Simulation summary

Compound; Space group; Theory; Result; experimental value
Rb2Mg2HF5; P4/mmm; HSE; "theoretical direct band gap 7.60 eV; theoretical band gap with SOC 7.48 eV"; -
orthorhombic AgCaPO4; Cmcm; GW (G0W0@r2SCAN); "theoretical direct band gap 5.61 eV; Z_VBM 0.79; renormalisation factor Z at the conduction-band minimum 0.85; theoretical band gap with SOC 4.52 eV; theoretical SOC-corrected minimum direct gap 5.47 eV"; -
triclinic Pt4BiSr4O11; P-1; r²SCAN; "theoretical direct band gap 0.19 eV; theoretical band gap with SOC 0.17 eV"; -
cubic WSrBa2O6; Fm-3m; HSE; "theoretical direct band gap 4.29 eV; theoretical band gap with SOC 4.23 eV; theoretical SOC-corrected minimum direct gap 4.28 eV"; -
triclinic C15H12FN3O2; P-1; HSE; "theoretical direct band gap 3.66 eV; theoretical band gap with SOC 3.63 eV"; -
hexagonal InCa3Na3P4; P63mc; HSE; "theoretical direct band gap 1.66 eV; theoretical band gap with SOC 1.66 eV"; -
monoclinic C10H8CuN10; P21/c; r2SCAN+rVV10; theoretical direct band gap 1.94 eV; -
orthorhombic PuTlCsO4; Imma; HSE; theoretical direct band gap 2.46 eV; -
monoclinic NbFr2F6; C2/m; r²SCAN; "theoretical direct band gap 0.81 eV; theoretical band gap with SOC 0.80 eV"; -
hexagonal Ga2SrGeN4; P6122; r²SCAN; theoretical direct band gap 1.76 eV; -
GaAl2N3; Cc; GW (G0W0@r2SCAN); "theoretical direct band gap 5.20 eV; Z_VBM 0.79; renormalisation factor Z at the conduction-band minimum 0.83; theoretical band gap with SOC 5.20 eV; theoretical SOC-corrected minimum direct gap 5.20 eV"; GaAl2N3 (alloy, P63mc): band gap 4.87 eV (film, optical transmittance and reflectance)
monoclinic In2Mg3Cl8; C2/m; HSE; "theoretical direct band gap 4.56 eV; theoretical band gap with SOC 4.33 eV"; -